DFT results

| Compound | Symmetry | Theory | Atomic volume [A^3/atom] | experimental value |
|---|---|---|---|---|
| SrOF | C2/m | r2SCAN+D3(BJ) | 15.5 | - |
| Pt3Ti | I4/mmm | r2SCAN+D3(BJ) | 14.9 | Pt3Ti (P-3m1): volume 14.61 Å³/atom (diffraction) |
| AsLu2Te | R3m | r2SCAN | 25.2 | - |
| AuCaGaZn2 | I4mm | r2SCAN | 19.4 | - |
| Ag3Te | Pm-3m | optB86b-vdW | 19.8 | - |
| Be2La2O5 | C2/c | HSEsol | 11.1 | - |
| Lu2O4Sr | Fd-3m | r2SCAN | 15.8 | - |
| CaPd2Sn | P63/mmc | r2SCAN | 20.6 | - |